Simulation summary

r2SCAN predicts that tetragonal Cu2 Y1 (space group I4/mmm, tetragonal) has an average volume per atom of 17 Å^3/atom. In the lab, Cu2 Y1 (Imma) shows a volume of 18.07 Å³/atom (diffraction). SevenNet-l3i5+D3(BJ) (machine-learned potential) gives tetragonal F5 V1 (space group P4/n, tetragonal) (under 1.5 GPa) a lowest zone-center optical phonon frequency (negative if imaginary) of 60.14 1/cm.